DFT results

Within r2SCAN, WC-type RuB is found to have a shear modulus of elasticity of 193 GPa, an E-modulus of 484 GPa, a Poisson's coefficient ν of 0.25, a mass per unit volume of 9.24 g/cm3, a K of 324 GPa and a universal anisotropy of 0.17. As measured, RuB (P-6m2) has a bulk modulus of 261 GPa (powder).

Within r2SCAN, the Ca-Y-Ag compound CaY3Ag4 (P4/mmm) is found to have a shear modulus of elasticity of 26.7 GPa, an E-modulus of 70.2 GPa, a Poisson's coefficient ν of 0.32, a mass per unit volume of 6.38 g/cm3, a K of 63.3 GPa and a universal anisotropy of 0.13.

Within r2SCAN, Sr3Au8Sn3 (Pnnm) is found to have a shear modulus of elasticity of 22.9 GPa, an E-modulus of 62.2 GPa, a Poisson's coefficient ν of 0.36, a mass per unit volume of 11.2 g/cm3, a K of 71.9 GPa and a universal anisotropy of 0.16.

Within r2SCAN, the Li-Au-Sn compound Li2AuSn (F-43m) is found to have a shear modulus of elasticity of 27.9 GPa, an E-modulus of 73.3 GPa, a Poisson's coefficient ν of 0.31, a mass per unit volume of 8.05 g/cm3, a K of 65.0 GPa and a universal anisotropy of 3.6.

Within r2SCAN, the magnesium zirconium tungsten oxide MgZrWO6 (P42nm) is found to have a shear modulus of elasticity of 89.8 GPa, an E-modulus of 231 GPa, a Poisson's coefficient ν of 0.29, a mass per unit volume of 6.28 g/cm3, a K of 179 GPa and a universal anisotropy of 1.2.

the La-Pd-In compound LaPd4In3 (R-3m) was studied in r2SCAN, where its shear modulus of elasticity equals 27.3 GPa, its E-modulus equals 74.8 GPa, its Poisson's coefficient ν equals 0.37, its mass per unit volume equals 9.36 g/cm3, its K equals 93.1 GPa and its universal anisotropy equals 0.35.

the titanium vanadium boride Ti2VB6 (P6/mmm) was studied in r2SCAN, where its shear modulus of elasticity equals 261 GPa, its E-modulus equals 592 GPa, its Poisson's coefficient ν equals 0.14, its mass per unit volume equals 4.73 g/cm3, its K equals 268 GPa and its universal anisotropy equals 0.14.

Within r2SCAN+rVV10, the Ba-Pt compound Ba3Pt2 (R-3m) is found to have a shear modulus of elasticity of 6.0 GPa, an E-modulus of 16.3 GPa, a Poisson's coefficient ν of 0.36, a mass per unit volume of 6.70 g/cm3, a K of 19.4 GPa and a universal anisotropy of 5.1.

the barium strontium molybdenum oxide Ba2SrMoO6 (P21/c) was studied in r2SCAN, where its shear modulus of elasticity equals 37 GPa and its E-modulus equals 101 GPa.

the magnesium palladium silicide Mg3Pd2Si (C2/m) was studied in r2SCAN, where its shear modulus of elasticity equals 22.9 GPa, its E-modulus equals 62.3 GPa, its Poisson's coefficient ν equals 0.36, its mass per unit volume equals 4.94 g/cm3, its K equals 70.1 GPa and its universal anisotropy equals 3.1.

Within r2SCAN+rVV10, the silver chromium selenide Ag3CrSe4 (P-43m) is found to have a shear modulus of elasticity of 4.2 GPa, an E-modulus of 11.9 GPa, a Poisson's coefficient ν of 0.41, a mass per unit volume of 4.98 g/cm3, a K of 22.3 GPa and a universal anisotropy of 6.2.

Within r2SCAN, PbCrPa2O8 (Cmmm) is found to have a shear modulus of elasticity of 57.9 GPa, an E-modulus of 154 GPa, a Poisson's coefficient ν of 0.33, a mass per unit volume of 8.31 g/cm3, a K of 145 GPa and a universal anisotropy of 2.5.

S4 Sb2 Yb1 (Pnma) was studied in r2SCAN, where its shear modulus of elasticity equals 18.0 GPa, its E-modulus equals 44.8 GPa, its Poisson's coefficient ν equals 0.24, its mass per unit volume equals 5.34 g/cm3, its K equals 25.6 GPa and its universal anisotropy equals 0.60.

the zirconium telluride ZrTe5 (Cmcm) was studied in r2SCAN+rVV10, where its shear modulus of elasticity equals 12.2 GPa, its E-modulus equals 31.5 GPa, its Poisson's coefficient ν equals 0.29, its mass per unit volume equals 5.95 g/cm3, its K equals 21.3 GPa and its universal anisotropy equals 12. As measured, it has a Young's modulus of 110 GPa (orthorhombic, single crystal, 298 K, approximate value, flexural, vibrating reed) and a density of 6.102 g/cm³ (X-ray lattice constants).

Within r2SCAN, the V-Cr-Ni-Pt compound VCrNiPt (Pmmm) is found to have a shear modulus of elasticity of 110 GPa, an E-modulus of 274 GPa, a Poisson's coefficient ν of 0.25, a mass per unit volume of 11.4 g/cm3, a K of 179 GPa and a universal anisotropy of 0.83.

the yttrium palladium germanide Y2PdGe (Amm2) was studied in r2SCAN, where its shear modulus of elasticity equals 39.6 GPa, its E-modulus equals 103 GPa, its Poisson's coefficient ν equals 0.30, its mass per unit volume equals 6.48 g/cm3, its K equals 86.3 GPa and its universal anisotropy equals 0.71.

Within r2SCAN, the Sc-Ru-In compound Sc8Ru2In (Imm2) is found to have a shear modulus of elasticity of 28.7 GPa, an E-modulus of 76.9 GPa, a Poisson's coefficient ν of 0.34, a mass per unit volume of 4.78 g/cm3, a K of 81.0 GPa and a universal anisotropy of 0.73.

Fe1 Ge1 Na1 O4 (Pnma) was studied in r2SCAN, where its shear modulus of elasticity equals 82 GPa and its E-modulus equals 206 GPa.

Within r2SCAN+U, antipovite (Cu5O2(PO4)2) is found to have a shear modulus of elasticity of 44 GPa and an E-modulus of 111 GPa.

orthorhombic I (Cmce) was studied in r2SCAN+rVV10, where its shear modulus of elasticity equals 9 GPa and its E-modulus equals 23 GPa.

the yttrium nickel aluminum germanide Y2Ni3AlGe4 (P-4m2) was studied in r2SCAN, where its shear modulus of elasticity equals 52.4 GPa, its E-modulus equals 137 GPa, its Poisson's coefficient ν equals 0.31, its mass per unit volume equals 6.83 g/cm3, its K equals 122 GPa and its universal anisotropy equals 0.41.

Within r2SCAN+rVV10, Y5PtBi2 (Pnma) is found to have a shear modulus of elasticity of 35.5 GPa, an E-modulus of 89.9 GPa, a Poisson's coefficient ν of 0.27, a mass per unit volume of 7.83 g/cm3, a K of 63.5 GPa and a universal anisotropy of 0.40.

Within PBEsol, Cu2 S1 Sn1 Te2 (Imm2) is found to have a shear modulus of elasticity of 22 GPa and an E-modulus of 58 GPa.

the zirconium tantalum carbide Zr3Ta2C5 (R-3m) was studied in r2SCAN, where its shear modulus of elasticity equals 204 GPa, its E-modulus equals 490 GPa, its Poisson's coefficient ν equals 0.20, its mass per unit volume equals 9.47 g/cm3, its K equals 273 GPa and its universal anisotropy equals 0.05.